First-principles data

crystal, space group, case, theory, remark, result, measured
CaNiH3, Pm-3m, compare: mixture, RPBE, -, V0 (RPBE) 9.06 Å³/atom; energy of formation E_f at the RPBE level -0.361 eV/atom, volume = 8.96 Å³/atom (diffraction)
Ge5Sb2Te5, P3m1, -, optB86b-vdW, -, D_calc 6.13 g/cc, -
AuCu I, -, "+1.5% biaxial strain in the (001) plane, other dimensions held", PET-OMat-S (machine-learned potential), -, strain-induced change in total energy 5.630 meV atom⁻¹; mean biaxial stress (tension positive) 3.878 GPa, -
"(B, Sn)-codoped Si (N_B = 10^20.55 cm⁻³, N_Sn = 10^20.3 cm⁻³, T_growth = 1200 °C)", -, -, VASP (PBEsol with hybrid band edges), "in holes, at the solubility limit", log10 of the doping limit in cm⁻³ 19.97, -